We ran optPBE-vdW on HgSeSn [P3m1] and found that its bulk modulus is 18 GPa.

We ran MACE-MPA-0 (machine-learned potential) on CaCoGe2Ru [I-4m2] and found that its bulk modulus is 93 GPa.

We ran r2SCAN+rVV10 on Cs2Mn3Te4 [Ibam] and found that its bulk modulus is 22 GPa.

When Al3Ga2N4P [Imm2] is calculated with PET-OMat-S (machine-learned potential), the bulk modulus is 145 GPa.

When B9NZn [R-3m] is calculated with DFT (r2SCAN), the bulk modulus is 217 GPa.

We ran DFT (r2SCAN) on BaLa2Pd9 [R-3m] and found that its bulk modulus is 114 GPa.

We ran r2SCAN+rVV10 on CuGa2O12Se4 [P21/c] and found that its bulk modulus is 30 GPa.

We ran r2SCAN+rVV10 on Fr4SnTe4 [P-43m] and found that its bulk modulus is 13 GPa.

We ran DFT (r2SCAN) on Sr3B8O13F4 [Cm] and found that its bulk modulus is 115 GPa.

We ran r2SCAN+U on Ca3CoAl4O10 [Pca21] and found that its bulk modulus is 101 GPa.

When cubic Laves phase Fe2Hf is calculated with DFT (r2SCAN), the bulk modulus is 154 GPa.

When CRu2SrZn2 [P4/mmm] is calculated with DFT (r2SCAN), the bulk modulus is 128 GPa.

We ran DFT (r2SCAN) on CaPd6Sb6Sr2Ti3 [P3m1] and found that its bulk modulus is 76 GPa.

We ran DFT (r2SCAN) on Ag2Mg5 [Ibam] and found that its bulk modulus is 53 GPa.

When MgMn2Te3 [P4/nmm] is calculated with r2SCAN+rVV10, the bulk modulus is 24 GPa.

When Pd2Pt3V3 [Immm] is calculated with DFT (r2SCAN), the bulk modulus is 198 GPa.

We ran hybrid DFT (HSE06) on ZnSc2In [Cmcm] and found that its bulk modulus is 76 GPa.

When ramsdellite O2Ti [Pnma] is calculated with DFT (r2SCAN), the bulk modulus is 89 GPa. As measured, it has a bulk modulus of 309 GPa (quasi-hydrostatic compression in a laser-heated diamond anvil cell).

When Cd3In2Se6 [R3] is calculated with r2SCAN+rVV10, the bulk modulus is 34 GPa.

We ran DFT (r2SCAN) on As2HfRh7 [I4/mmm] and found that its bulk modulus is 220 GPa.

When Cu2S4TiZn [I-4] is calculated with DFT (r2SCAN), the bulk modulus is 84 GPa.

We ran DFT (r2SCAN) on MoNi2Si2 [P4/mbm] and found that its bulk modulus is 233 GPa.

We ran SevenNet-0 (machine-learned potential) on ScNi2Al2 [P4/nmm] and found that its bulk modulus is 110 GPa.

We ran PET-OMat-S (machine-learned potential) on BaAsP2 [P-1] and found that its bulk modulus is 39 GPa.

We ran DFT (r2SCAN) on NbO12P3Zr [R3c] and found that its bulk modulus is 94 GPa.

We ran DFT (r2SCAN) on AuBa2NNi [P4/mmm] and found that its bulk modulus is 63 GPa.

We ran DFT (r2SCAN) on Al2HfRu3 [P-3m1] and found that its bulk modulus is 213 GPa.

When Ni2Ta9S6 [P-62m] is calculated with DFT (r2SCAN), the bulk modulus is 141 GPa.

We ran DFT (r2SCAN) on GeIrTb [Pnma] and found that its bulk modulus is 145 GPa.

When TmNb2Fe9 [R-3m] is calculated with DFT (r2SCAN), the bulk modulus is 155 GPa.

When Bi6Ca4O13 [Amm2] is calculated with DFT (r2SCAN), the bulk modulus is 64 GPa.

We ran DFT (r2SCAN) on Ca2LaNi2Pt7 [R-3m] and found that its bulk modulus is 158 GPa.